We ran r²SCANh on intermetallic K₂PtBi₂ in Cmcm and found that its calculated energy gap is 0.5 eV. When Mg₃Ge (magnesium germanide) in Fm3̄m (wavelength: 250, thickness: 10) is calculated with DFT-PBEsol, the C* (CIE L*C*h) is 4, the solar-weighted absorptance of a planar surface is 19 %, the T_vis (10 nm film) is 12 % and the spectral width of the hyperbolic region is 0.00 eV. When RbLiO in Pnma is calculated with DFT-r2SCAN, the ion-clamped dielectric constant (r²SCAN) is 2.95. When La2ThO4Se in P4/mmm (temperature: 300) is calculated with Boltzmann equation in PET-MAD (on a structure that the potential relaxed and DFT didn't), the orientationally averaged κph at T = 300 K from the BTE with MLIP force constants is 6.20 W/(m·K), the κL along the highest-κL direction (BTE, MLIP, 300 K) is 8.40 W/(m·K), the min. principal κL (300 K, BTE, MLIP) is 1.90 W/(m·K), the κph anisotropy ratio (max/min, 300 K, MLFF + BTE) is 4.43, the directionally averaged lattice thermal conductivity κL of the isotopically pure crystal at 300 K from the phonon BTE with an ML potential is 6.30 W/(m·K) and the average phonon linewidth as a percentage of frequency at 300 K from a BTE calculation with a machine learning potential (MLP) is 2.0 %. We ran SevenNet-l3i5 (machine-learned potential) on Ga2AlNP2 in Imm2 and found that its average volume per atom is 17 A^3/atom. We ran DFT (LDA) on TiTaC₂ (titanium tantalum carbide) in R3̄m and found that its resistivity–mean free path product in the basal plane is 9.637 10⁻¹⁶ Ω m² and its bulk resistivity × MFP, c direction is 9.216 10⁻¹⁶ Ω m². We ran r²SCAN+rVV10 on Au₂SO₄ (aurous sulfate) in I4₁/a and found that its calculated minimum direct band gap is 2.20 eV. We ran DFT-r2SCAN on jadeite (NaAlSi2O6) in C2/c and found that its ΔEf is -3.0 eV/atom. As measured, NaAlSi2O6 (C2/c) has a formation enthalpy of -3027.8 kJ/mol (jadeite, 298.15 K). When Mg₂Co₅BeB₂ (magnesium cobalt beryllium boride) in P4/mbm is calculated with DFT-r2SCAN, the ρ is 6.24 g/cm³, the cohesive energy is 4.44 eV/atom and the DOS(EF) is 0.411 per eV per atom. When intermetallic CsIr₂Bi₂ in I4/mmm (wavelength: 633, thickness: 10) is calculated with r²SCAN, for the best-conducting or the mean polarisation, the lowest plasmon energy ħω_p (highest-conductivity or averaged polarization) is 0.76 eV. When vacancy-ordered double perovskite dipotassium hexachloropalladate in Fm3̄m (temperature: 600, doping: 21) is calculated with a relaxation time of 10 fs in r²SCAN with spin-orbit coupling, the n-type PF_max (600 K, τ = 10 fs) is 22.9 μW/(cm K²) and the p-type PF_max (600 K, τ = 10 fs) is 47.5 μW/(cm K²). When intermetallic BaAgSn in P6₃/mmc is calculated with DFT-r2SCAN, the calculated energy gap is 0.0 eV. When YAlTe₃ (yttrium aluminum telluride) in R3m is calculated with optB86b-vdW, the ρ is 4.94 g/cm³ and the energy above the convex hull of competing phases is 42 meV per atom. When TlCrS₂ (thallium chromium sulfide) in R3̄m is calculated with DFT-r2SCAN, the largest site-resolved magnetic moment is 2.83 μ_B, the μ_0M_s is 0.42 T, the Fermi-level spin polarization magnitude is 88 % and the magnetic energy difference ΔE = E_other − EFM (lowest-energy other order) is 2 meV per magnetic atom. As measured, TlCrS2 (phase not stated) has a saturation moment per atom of 0.497 μB (powder, 3 K). We ran DFT-PBEsol on rock-salt titanium(IV) carbide in Fm3̄m and found that its highest zone-center phonon frequency of the computed cell is 600.3 cm-1, its ν_VRH is 0.212, its longitudinal wave velocity of the polycrystalline aggregate is 10.18 km/s, its polycrystalline shear wave velocity is 6.157 km/s and its Debye temperature from elastic constants is 943.5 K. Experiment gives it a Poisson's ratio of 0.191, a longitudinal speed of sound of 10.12 km/s (ceramic, ultrasonic pulse-echo), a transverse speed of sound of 6.1 km/s (ceramic, 96% dense, pulse-echo ultrasonic) and a Debye temperature of 845 K (calorimetric). We ran DFT-PBEsol on intermetallic Na₂Zn in I4/mcm and found that its lowest optical phonon frequency at Γ (imaginary shown as negative) is 57.53 cm-1. We ran DFT-PBE on cubic diamond (carbon) (+0.8% [001] uniaxial strain) and found that its total energy per atom referenced to zero strain is 1.169 meV per atom and its uniaxial stress (tension positive) is 8.190 GPa. When BaAg₂Se₂ (barium silver selenide) in P3̄m1 is calculated with r²SCAN+rVV10, the ΔEf is -1.0 eV/atom. When MgZnO₂ (magnesium zinc oxide) in P4/mmm (+2.4% equibiaxial strain in (110)) is calculated with WC, the average volume per atom is 10 A^3/atom. We ran DFT-PBE on intermetallic La₂Sn₅ in Cmmm and found that its ρ is 7.23 g/cm³, its energy above the convex hull of competing phases is -6 meV per atom, its cohesive energy is 4.10 eV/atom and its DOS(EF) is 0.45 per eV per atom. We ran DFT-PBE on GaB2N2P in P3m1 (on the lattice of AlB2N2P) and found that its conduction-band effective mass is 0.41 m_e. When Cs₂CuBeF₆ (cesium copper beryllium fluoride) in Pc is calculated with DFT-r2SCAN (remark: the magnetic order is undecided), the magnetization M is 0.1 μB per atom. We ran DFT-PBEsol on perovskite lanthanum lutetium oxide (+1.6% equibiaxial strain in (010)) and found that its longest La bond length in the first coordination shell is 2.971 Å and its (010) out-of-plane strain is -1.564 %. We ran DFT-r2SCAN on Au (gold) and found that its resistivity ρ at 300 K is 3 micro-ohm cm. Measurements on Au (Fm-3m) find a resistivity of 2.22 μΩ cm (fcc). When intermetallic WIr₂Al in P4/mmm is calculated with PET-MAD-S 1.6 (machine-learned potential), the isotropic shear modulus μ (Hill approximation) is 149.4 GPa, the E_Hill is 370.1 GPa, the c11 is 476.9 GPa, the c12 is 84.22 GPa, the c13 is 163.7 GPa and the c33 is 349.8 GPa. When intermetallic LaIrIn in Pnma is calculated with DFT-r2SCAN, the magnetization M is 0.0 μB per atom. We ran PBE+D3(BJ) on In_Sn in TiSn₂Se₆ (titanium tin selenide) in P3̄m1 (site fraction 1/8) and found that its maximum local spin moment is 0.074 μ_B. We ran phonons at Γ and the response to a field (r²SCAN+rVV10) on BeGa₂Te₄ (beryllium gallium telluride) in I4̄ and found that its static relative permittivity supplied to AMSET is 11.3 and its effective polar optical phonon energy ħω_po is 26 meV. We ran SevenNet-l3i5 (machine-learned potential) on NaHF₂ (sodium acid fluoride) in R3̄m and found that its ΔEf is -2.3 eV/atom. In the lab, it shows a formation enthalpy of -915.1 kJ/mol (298 K). When ZrOsSb (zirconium osmium antimonide) in F4̄3m is calculated with PET-OMAD, quasi-harmonic to first order (on a structure that the potential relaxed and DFT didn't), the mean linear thermal expansivity at 300 K calculated with a machine-learned force field (MLFF) is 9.0 ×10⁻⁶ K⁻¹, the average linear CTE (300–1000 K, MLIP) is 9.3 ×10⁻⁶ K⁻¹, the Grüneisen parameter γ at 300 K (MLIP) is 2.00, the lattice thermal expansion coefficient (1/a)(da/dT) at 300 K with an ML potential is 9.0 ×10⁻⁶ K⁻¹, the linear thermal expansion coefficient along the b axis at 300 K from a machine-learned potential is 9.0 ×10⁻⁶ K⁻¹ and the MLIP-predicted c-axis CTE at 300 K is 9.0 ×10⁻⁶ K⁻¹. When half-Heusler NbRuSb in F-43m is calculated with PET-OMAD-S (machine-learned potential), the isotropic shear modulus μ (Hill approximation) is 61.14 GPa, the E_Hill is 163.5 GPa, the c11 is 251.4 GPa, the c12 is 125.1 GPa, the c44 is 59.85 GPa and the ν_VRH is 0.337. When Cu₂O(SO₄) (copper(II) oxysulfate) in Fddd is calculated with DFT-r2SCAN, the largest site-resolved magnetic moment is 0.64 μ_B, the μ_0M_s is 0.00 T and the magnetic energy difference ΔE = E_other − EFM (lowest-energy other order) is -18 meV per magnetic atom. In the lab, Cu2O(SO4) (monoclinic dolerophanite, C2/m) shows an ordered moment of 0.86 μB (for Cu, 1.5 K, neutron powder diffraction). In the lab, CuS0.5O2.5 (alloy, C2/m) shows a saturation moment per atom of 0.0575 μB (along b, 1.5 K, neutron diffraction).